* Ge$_{0.3}$S$_{0.28}$Te$_{0.26}$Se$_{0.16}$ glass: r²SCAN with HSE06's shift (remark: a learned potential made the glass; this method failed a lab check: Tauc gap, between like materials) calculated Tauc gap 1.174 eV
* tetragonal FeTi$_4$ (I4/m): r²SCAN+rVV10 ratio of the second-greatest to the greatest of the three principal plasma energies 0.66, share of sunlight that a flat surface absorbs 42 %, transmittance of daylight through a film 10 nm thick 20 %, plasmonic quality −ε1/ε2 at 633 nm 0.00, reflectance at 633 nm 56 %, contrast of the reflectance between polarisations at 633 nm 2 points
* trigonal Te (P3$_1$21), [11-20]–[1-100] shear strain: +3.6%: PET-MAD-S 1.6+D3(BJ) (machine-learned potential) energy relative to the unstrained cell 1.432 meV/atom, shear stress 0.331 GPa
* orthorhombic Sr$_3$SiO (Imma), -0.5% (100) biaxial strain: r²SCANh calculated smallest direct gap 0.741 eV; vs observed: Sr3SiO (Pnma): optical gap 0.84 eV (from a Tauc plot for a direct gap, at room temperature, by diffuse reflectance, on a pressed powder)
* triclinic CaSi$_2$O$_5$, calculated at 600 K: DFT-r2SCAN median free path (heat carriers) 14 nm, median speed (heat carriers) 4.5 km/s, median lifetime (heat carriers) 2.8 ps
* hexagonal Al$_3$Ta$_2$Hf$_2$ (10-10) (P6/mmm), a half-occupied layer of Hf termination above 2 Al and, on the other side, a half-occupied layer of Hf termination above Ta$_2$Al: DFT-r2SCAN mean surface energy 2.26 J/m², mean tensile surface stress averaged over directions 2.5 N/m
* tetragonal CdU (P4/mmm): DFT-HSE06 (remark: doubtful: it relaxed to a cell whose proportions differ from the given one's by over 8%) volume 23.1 Å³/atom
* orthorhombic SnPdPtMg (Pmmm): DFT (LDA) volume 16.2 Å³/atom
* tetragonal AgRbC$_2$ (P4/mmm): DFT-r2SCAN electrons per atom (filled shells, Rb 4p) 6.0, band centre from the valence band top (filled shells, Rb 4p) -9.71 eV, electrons per atom (filled shells, Ag 4d) 9.7, band centre from the valence band top (filled shells, Ag 4d) -2.77 eV, electrons per atom (filled shells, C 2p) 3.3, band centre from the valence band top (filled shells, C 2p) -2.05 eV
* monoclinic HoTl$_3$I$_6$ (C2): r²SCAN+rVV10 (remark: 4f levels left out) calculated least direct gap 3.08 eV
* orthorhombic Li$_9$Ge$_4$ (Cmcm): DFT-r2SCAN resistivity times mean free path along worst axis 28.9 ×10⁻¹⁶ Ω m²
* orthorhombic Pt$_5$Sb$_2$ (Cmcm): DFT-r2SCAN interband ε2 (0.5 eV) 80, interband ε2 (0.75 eV) 55, interband ε2 (1 eV) 44, interband ε2 (1.25 eV) 34, interband ε2 (1.5 eV) 30, interband ε2 (2 eV) 22